First-principles data

Task: estimate the r2SCAN+rVV10 result for Ba3Mg2Sb4 [C2/m] (at 300 K) (remark: metallic, and in good metals electrons carry most of the heat; the lattice part leaves out scattering by electrons, so may be too high).
Answer: lattice thermal conductivity along the a axis 1.9 W/m·K, lattice thermal conductivity along [010] 2.4 W/m·K and lattice thermal conductivity along [001] 1.9 W/m·K

Q: What does DFT (r2SCAN) give for orthorhombic Al5P3Se3 [Pmm2, orthorhombic] (absolute temperature 600 K)?
A: The lattice thermal conductivity along the a axis is 11 W/m·K, the lattice thermal conductivity along [010] is 4.5 W/m·K and the lattice thermal conductivity along [001] is 5.5 W/m·K.

Q: What does DFT (r2SCAN) give for orthorhombic Nd2O4SeSi [Pbcm, orthorhombic] (absolute temperature 300 K)?
A: The lattice thermal conductivity κL is 2.6 W/m·K, the phonon thermal conductivity of the isotopically pure crystal is 2.6 W/m·K, the κph with boundary scattering for 100 nm grains is 2.0 W/m·K, the lattice thermal diffusivity is 1.3 mm²/s, the isochoric heat capacity per unit volume is 2.04 MJ/(m³ K) and the specific-heat-weighted anharmonic phonon linewidth in percent of frequency is 1.6.

Task: estimate the r2SCAN+rVV10 result for hexagonal BaIn2P2 [P6_3/mmc, hexagonal] (absolute temperature 600 K).
Answer: lattice thermal conductivity κL 3.4 W/m·K, phonon thermal conductivity of the isotopically pure crystal 3.4 W/m·K, κph with boundary scattering for 100 nm grains 2.2 W/m·K, lattice thermal diffusivity 2.3 mm²/s, isochoric heat capacity per unit volume 1.47 MJ/(m³ K) and specific-heat-weighted anharmonic phonon linewidth in percent of frequency 2.7

Q: What does r2SCAN+U give for alpha-Fe2O4Si (absolute temperature 300 K)?
A: The lattice thermal conductivity κL is 4.0 W/m·K, the phonon thermal conductivity of the isotopically pure crystal is 4.0 W/m·K, the κph with boundary scattering for 100 nm grains is 3.3 W/m·K, the lattice thermal diffusivity is 1.5 mm²/s, the isochoric heat capacity per unit volume is 2.71 MJ/(m³ K) and the specific-heat-weighted anharmonic phonon linewidth in percent of frequency is 3.2.
When it is measured, the thermal conductivity is 3 W/(m K) (polycrystal, 94% dense, 295 K, quoted from Takeda et al.).

Q: What does DFT (r2SCAN) give for monoclinic CaGeO3 [C2/c, monoclinic] (absolute temperature 600 K)?
A: The lattice thermal conductivity along the a axis is 2.4 W/m·K, the lattice thermal conductivity along [010] is 2.1 W/m·K and the lattice thermal conductivity along [001] is 3.4 W/m·K.

Q: What does DFT (r2SCAN) give for thiospinel CoRh2S4 [Fd-3m] (at 600 K)?
A: The lattice thermal conductivity κL is 13 W/m·K, the phonon thermal conductivity of the isotopically pure crystal is 13 W/m·K, the κph with boundary scattering for 100 nm grains is 6.8 W/m·K, the lattice thermal diffusivity is 5.5 mm²/s, the isochoric heat capacity per unit volume is 2.37 MJ/(m³ K) and the specific-heat-weighted anharmonic phonon linewidth in percent of frequency is 1.3.

Task: estimate the r2SCAN+U result for trigonal Mn4Nb2O9 [P-3c1, trigonal] (absolute temperature 600 K).
Answer: lattice thermal conductivity along the a axis 2.3 W/m·K, lattice thermal conductivity along [010] 2.3 W/m·K and lattice thermal conductivity along [001] 2.5 W/m·K

Q: What does DFT (r2SCAN) give for trigonal AsCaO6Sb [P-31c, trigonal] (absolute temperature 600 K)?
A: The lattice thermal conductivity along the a axis is 7.1 W/m·K, the lattice thermal conductivity along [010] is 7.1 W/m·K and the lattice thermal conductivity along [001] is 2.7 W/m·K.

Task: estimate the r2SCAN+rVV10 result for monoclinic O5V2 [C2/m, monoclinic] (absolute temperature 600 K).
Answer: lattice thermal conductivity κL 3.7 W/m·K, phonon thermal conductivity of the isotopically pure crystal 3.7 W/m·K, κph with boundary scattering for 100 nm grains 3.2 W/m·K, lattice thermal diffusivity 1.2 mm²/s, isochoric heat capacity per unit volume 3.00 MJ/(m³ K) and specific-heat-weighted anharmonic phonon linewidth in percent of frequency 5.9

Task: estimate the r2SCAN+rVV10 result for trigonal Mo2SSe3 [P3m1, trigonal] (absolute temperature 600 K).
Answer: lattice thermal conductivity along the a axis 28 W/m·K, lattice thermal conductivity along [010] 28 W/m·K and lattice thermal conductivity along [001] 0.79 W/m·K

Q: What does DFT (r2SCAN) give for orthorhombic Cu2GaO7Sr2Tb [Ima2, orthorhombic] (absolute temperature 600 K)?
A: The lattice thermal conductivity κL is 1.9 W/m·K, the phonon thermal conductivity of the isotopically pure crystal is 1.9 W/m·K, the κph with boundary scattering for 100 nm grains is 1.7 W/m·K, the lattice thermal diffusivity is 0.62 mm²/s, the isochoric heat capacity per unit volume is 3.03 MJ/(m³ K) and the specific-heat-weighted anharmonic phonon linewidth in percent of frequency is 6.8.

Task: estimate the r2SCAN+rVV10 result for monoclinic S4Sn3 [C2/m, monoclinic] (absolute temperature 300 K).
Answer: lattice thermal conductivity along the a axis 1.2 W/m·K, lattice thermal conductivity along [010] 2.2 W/m·K and lattice thermal conductivity along [001] 0.66 W/m·K

Task: estimate the r2SCAN+rVV10 result for orthorhombic Br5K2Pr [Pnma, orthorhombic] (absolute temperature 300 K).
Answer: lattice thermal conductivity along the a axis 0.50 W/m·K, lattice thermal conductivity along [010] 0.73 W/m·K and lattice thermal conductivity along [001] 0.51 W/m·K

Q: What does DFT (r2SCAN) give for monoclinic Ba2Cu2S5Zr [C2/m, monoclinic] (absolute temperature 300 K)?
A: The lattice thermal conductivity along the a axis is 1.7 W/m·K, the lattice thermal conductivity along [010] is 3.0 W/m·K and the lattice thermal conductivity along [001] is 1.6 W/m·K.

Q: What does DFT (r2SCAN) give for rhombohedral O16Sr2Zr7 [R-3, rhombohedral] (absolute temperature 300 K)?
A: The lattice thermal conductivity κL is 6.0 W/m·K, the phonon thermal conductivity of the isotopically pure crystal is 6.1 W/m·K, the κph with boundary scattering for 100 nm grains is 4.1 W/m·K, the lattice thermal diffusivity is 2.4 mm²/s, the isochoric heat capacity per unit volume is 2.52 MJ/(m³ K) and the specific-heat-weighted anharmonic phonon linewidth in percent of frequency is 2.3.

Task: estimate the r2SCAN+rVV10 result for Rb2GeS3 [C2/m] (at 300 K).
Answer: lattice thermal conductivity along the a axis 0.59 W/m·K, lattice thermal conductivity along [010] 0.88 W/m·K and lattice thermal conductivity along [001] 0.54 W/m·K

Task: estimate the r2SCAN+U result for tetragonal MgO9V4 [P4/n, tetragonal] (absolute temperature 300 K).
Answer: lattice thermal conductivity κL 1.8 W/m·K, phonon thermal conductivity of the isotopically pure crystal 1.8 W/m·K, κph with boundary scattering for 100 nm grains 1.8 W/m·K, lattice thermal diffusivity 0.69 mm²/s, isochoric heat capacity per unit volume 2.63 MJ/(m³ K) and specific-heat-weighted anharmonic phonon linewidth in percent of frequency 6.4

Task: estimate the DFT (r2SCAN) result for tetragonal Be2CaN2 [I4/mcm, tetragonal] (absolute temperature 300 K).
Answer: lattice thermal conductivity κL 15 W/m·K, phonon thermal conductivity of the isotopically pure crystal 16 W/m·K, κph with boundary scattering for 100 nm grains 13 W/m·K, lattice thermal diffusivity 6.4 mm²/s, isochoric heat capacity per unit volume 2.41 MJ/(m³ K) and specific-heat-weighted anharmonic phonon linewidth in percent of frequency 1.1

Q: What does r2SCAN+U give for triple perovskite Ba3Nb2NiO9 (absolute temperature 300 K)?
A: The lattice thermal conductivity along the a axis is 5.4 W/m·K, the lattice thermal conductivity along [010] is 5.4 W/m·K and the lattice thermal conductivity along [001] is 4.8 W/m·K.

Task: estimate the DFT (r2SCAN) result for 27R-CSi (absolute temperature 600 K).
Answer: lattice thermal conductivity κL 130 W/m·K, phonon thermal conductivity of the isotopically pure crystal 140 W/m·K, κph with boundary scattering for 100 nm grains 60 W/m·K, lattice thermal diffusivity 40 mm²/s, isochoric heat capacity per unit volume 3.33 MJ/(m³ K) and specific-heat-weighted anharmonic phonon linewidth in percent of frequency 0.37

Q: What does DFT (r2SCAN) give for orthorhombic GePdS [Pca2_1, orthorhombic] (absolute temperature 600 K)?
A: The lattice thermal conductivity along the a axis is 8.5 W/m·K, the lattice thermal conductivity along [010] is 7.0 W/m·K and the lattice thermal conductivity along [001] is 9.3 W/m·K.

Q: What does r2SCAN+rVV10 give for RhSeF [C2/m] (at 600 K)?
A: The lattice thermal conductivity κL is 7.4 W/m·K, the phonon thermal conductivity of the isotopically pure crystal is 7.5 W/m·K, the κph with boundary scattering for 100 nm grains is 5.8 W/m·K, the lattice thermal diffusivity is 3.1 mm²/s, the isochoric heat capacity per unit volume is 2.41 MJ/(m³ K) and the specific-heat-weighted anharmonic phonon linewidth in percent of frequency is 2.6.

Task: estimate the DFT (r2SCAN) result for tetragonal Fe4Si3Ti [P4/mmm, tetragonal] (absolute temperature 300 K).
Answer: lattice thermal conductivity along the a axis 44 W/m·K, lattice thermal conductivity along [010] 44 W/m·K and lattice thermal conductivity along [001] 40 W/m·K

Task: estimate the DFT (r2SCAN) result for tetragonal GeO4Ti [I-4m2, tetragonal] (absolute temperature 600 K).
Answer: lattice thermal conductivity κL 9.8 W/m·K, phonon thermal conductivity of the isotopically pure crystal 9.8 W/m·K, κph with boundary scattering for 100 nm grains 7.0 W/m·K, lattice thermal diffusivity 2.9 mm²/s, isochoric heat capacity per unit volume 3.42 MJ/(m³ K) and specific-heat-weighted anharmonic phonon linewidth in percent of frequency 3.5

Task: estimate the r2SCAN+rVV10 result for chalcopyrite Sb2SiZn (absolute temperature 300 K).
Answer: lattice thermal conductivity along the a axis 22 W/m·K, lattice thermal conductivity along [010] 22 W/m·K and lattice thermal conductivity along [001] 21 W/m·K

Q: What does r2SCAN+U+rVV10 give for rhombohedral Br3Fe [R-3, rhombohedral] (absolute temperature 600 K)?
A: The lattice thermal conductivity along the a axis is 1.6 W/m·K, the lattice thermal conductivity along [010] is 1.6 W/m·K and the lattice thermal conductivity along [001] is 0.34 W/m·K.

Task: estimate the r2SCAN+U result for CaW2O6 [C2/m] (at 300 K).
Answer: lattice thermal conductivity along the a axis 7.0 W/m·K, lattice thermal conductivity along [010] 7.5 W/m·K and lattice thermal conductivity along [001] 3.6 W/m·K

Q: What does DFT (r2SCAN) give for hexagonal As2MgO6 [P6_3/mcm, hexagonal] (absolute temperature 600 K)?
A: The lattice thermal conductivity κL is 7.4 W/m·K, the phonon thermal conductivity of the isotopically pure crystal is 7.4 W/m·K, the κph with boundary scattering for 100 nm grains is 6.1 W/m·K, the lattice thermal diffusivity is 2.1 mm²/s, the isochoric heat capacity per unit volume is 3.60 MJ/(m³ K) and the specific-heat-weighted anharmonic phonon linewidth in percent of frequency is 3.9.

Q: What does DFT (r2SCAN) give for monoclinic MnO8Pd2Zn2 [C2/m, monoclinic] (absolute temperature 600 K)?
A: The lattice thermal conductivity κL is 5.6 W/m·K, the phonon thermal conductivity of the isotopically pure crystal is 5.7 W/m·K, the κph with boundary scattering for 100 nm grains is 3.8 W/m·K, the lattice thermal diffusivity is 1.6 mm²/s, the isochoric heat capacity per unit volume is 3.50 MJ/(m³ K) and the specific-heat-weighted anharmonic phonon linewidth in percent of frequency is 3.9.

Q: What does r2SCAN+rVV10 give for orthorhombic Ba3S2Se [Immm, orthorhombic] (absolute temperature 600 K)?
A: The lattice thermal conductivity κL is 2.5 W/m·K, the phonon thermal conductivity of the isotopically pure crystal is 2.5 W/m·K, the κph with boundary scattering for 100 nm grains is 1.7 W/m·K, the lattice thermal diffusivity is 2.1 mm²/s, the isochoric heat capacity per unit volume is 1.22 MJ/(m³ K) and the specific-heat-weighted anharmonic phonon linewidth in percent of frequency is 5.0.

Q: What does DFT (r2SCAN) give for orthorhombic AgBa4CuO6 [Cmcm, orthorhombic] (absolute temperature 600 K)?
A: The lattice thermal conductivity κL is 1.8 W/m·K, the phonon thermal conductivity of the isotopically pure crystal is 1.8 W/m·K, the κph with boundary scattering for 100 nm grains is 1.5 W/m·K, the lattice thermal diffusivity is 0.80 mm²/s, the isochoric heat capacity per unit volume is 2.26 MJ/(m³ K) and the specific-heat-weighted anharmonic phonon linewidth in percent of frequency is 6.0.